Computed values

* monoclinic La4CoNi (space group P21/m): r2SCAN interband ε2 (3 eV) 12, interband ε2 (5 eV) 5.1
* monoclinic magnesium metastannate (MgSnO3) (space group P21/m): r2SCAN+D3(BJ) lowest optical phonon at the zone centre (negative if imaginary) 89.06 cm⁻¹
* trigonal VSeTe (space group P3m1): HSE06 net magnetic moment 0.51 μB/atom
* orthorhombic Sr2PtRhN2 (space group Pmmm): r2SCAN elastic constant (C11) 313 GPa, elastic constant (C12) 57.5 GPa, elastic constant (C13) 44.2 GPa, elastic constant (C22) 323 GPa, elastic constant (C23) 54.0 GPa, elastic constant (C33) 123 GPa
* Li2CuW2O8 (space group P-1): r2SCAN+U largest atomic moment 0.73 μB, magnetisation 0.00 T, lead of parallel spins over the best other order -1 meV per magnetic atom; vs expt.: ordered moment 0.65 μB (for Cu, at 1.5 K, by neutron diffraction, on a polycrystal)
* C54 TiSi2 (space group Fddd): rev-vdW-DF2 density of states within about 0.4 eV of the Fermi level 0.373 states/eV per atom
* tetragonal SrPd2InGe (space group P4/nmm): r2SCAN states at the Fermi level per eV per atom of its element (Sr 4d) 0.52, states at the Fermi level per eV per atom of its element (Pd 4d) 0.28, states at the Fermi level per eV per atom of its element (In 5s) 0.056, states at the Fermi level per eV per atom of its element (In 5p) 0.68, states at the Fermi level per eV per atom of its element (Ge 4s) 0.049, states at the Fermi level per eV per atom of its element (Ge 4p) 0.61
* monoclinic Fe3B7O14 (space group Cc): r2SCAN+U and HSE06 elastic constant (C46) -9.6 GPa
* monoclinic Ca7Mn16BeAs16 (space group Cm): HSE06 theoretical band gap 0.55 eV
* Ba2In3Bi2 (space group C2/m): r2SCAN+rVV10 permittivity at 633 nm (ε1) 3.2, permittivity at 633 nm (ε2) 16
* tetragonal Hf3ZrAg2 (space group P4mm): r2SCAN interband ε2 (0.5 eV) 30, interband ε2 (0.75 eV) 39, interband ε2 (1 eV) 35, interband ε2 (1.25 eV) 25, interband ε2 (1.5 eV) 29, interband ε2 (2 eV) 19
* wurtz-stannite copper zinc silicon sulfide: r2SCAN gap slope with pressure 57.7 meV/GPa, theoretical gap slope with log volume -5.00 eV, theoretical least direct gap slope with log volume -5.00 eV, hydrostatic bulk modulus 86.6 GPa